PET-OMAD-S (machine-learned potential) gives hexagonal B8YZr3 (P6/mmm) a mean linear thermal expansion coefficient at 300 K of 5.554 10⁻⁶/K, a mean Grüneisen parameter at 300 K of 1.318, a heat capacity at constant pressure at 300 K of 202.7 J/(mol K) and an entropy at 298.15 K of 157.1 J/(mol K). r²SCAN, harmonic predicts that B2 AlRh (Pm-3m) has a ratio of the lowest phonon gap's upper edge to its lower (1 if there is no gap) by r2SCAN of 1.16, a zero-point energy by r2SCAN of 44.4 meV per atom and a vibrational entropy at 298 K by r2SCAN of 49.4 J/(mol K). r²SCAN, harmonic, at constant volume gives tetragonal Al2BaIn2 (I4/mmm) a harmonic heat capacity at 298 K by r2SCAN of 118.5 J/(mol K). PBEsol, quasi-harmonic to first order, at constant pressure, with the electrons' part, if any gives Sc2S3-type Lu2Se3 a heat capacity at constant pressure at 300 K by PBEsol of 121.5 J/(mol K). PBEsol gives cubic Ca3Ge2Mg (Pn-3m) a mean linear thermal expansion coefficient at 300 K of 16.43 10⁻⁶/K, a mean Grüneisen parameter at 300 K of 1.379, a heat capacity at constant pressure at 300 K of 145.80 J/(mol K) and an entropy at 298.15 K of 213.90 J/(mol K). r²SCAN+rVV10, harmonic, at constant volume predicts that trigonal Co2Ta2Te4Ti (P-3m1) has a harmonic heat capacity at 298 K by r2SCAN of 212.4 J/(mol K). PBEsol, harmonic, at constant volume predicts that monoclinic F4Li2Zn (C2/m) has a harmonic heat capacity at 298 K by PBEsol of 144.9 J/(mol K). In the lab, GaLiTe2 (chalcopyrite, I-42d) at ambient pressure shows a linear thermal expansion coefficient of 9.8 10⁻⁶/K (303 to 563 K, variable-temperature powder XRD). PET-OMAD-S (machine-learned potential) gives chalcopyrite GaLiTe2 (I-42d) (1 GPa) a lowest optical phonon at the zone centre (negative if imaginary) of 43.07 cm⁻¹, a mean linear thermal expansion coefficient at 300 K of 13.15 10⁻⁶/K, a mean Grüneisen parameter at 300 K of 0.971, a heat capacity at constant pressure at 300 K of 93.20 J/(mol K) and an entropy at 298.15 K of 151.04 J/(mol K). Experiment gives FeNbSb (F-43m) a linear thermal expansion coefficient of 9 10⁻⁶/K (polycrystal, 99% dense, 300 to 1073 K, push-rod dilatometer). PBEsol gives FeNbSb half-Heusler a lowest optical phonon at the zone centre (negative if imaginary) of 211.4 cm⁻¹, a mean linear thermal expansion coefficient at 300 K of 6.545 10⁻⁶/K, a mean Grüneisen parameter at 300 K of 1.625, a heat capacity at constant pressure at 300 K of 69.12 J/(mol K) and an entropy at 298.15 K of 83.58 J/(mol K). PBEsol, harmonic predicts that hexagonal Al3Au2Hf3Ir (P-62m) (element: Au) has a ratio of the lowest phonon gap's upper edge to its lower (1 if there is no gap) by PBEsol of 1.68, a zero-point energy by PBEsol of 31.4 meV per atom, a vibrational entropy at 298 K by PBEsol of 312.3 J/(mol K), a mean frequency of Au's vibrations by PBEsol of 108 cm⁻¹, a mean force constant of Au by PBEsol of 153 N/m and a root-mean-square displacement of Au along one axis at 0 K by PBEsol of 0.0296 Å. PET-MAD, quasi-harmonic to first order, at constant pressure (on a structure that the potential relaxed and DFT didn't) predicts that hexagonal AlB2Ti2 (P-6m2) has a heat capacity at constant pressure at 300 K by a learned potential of 92.5 J/(mol K). Experiment gives YS (Fm-3m) a Sommerfeld coefficient of 3 mJ/(mol K²) (single crystal, low-temperature specific heat). PBEsol with the coupling to phonons gives rock-salt YS (Fm-3m) a Sommerfeld coefficient γ of 3.35 mJ/(mol K²).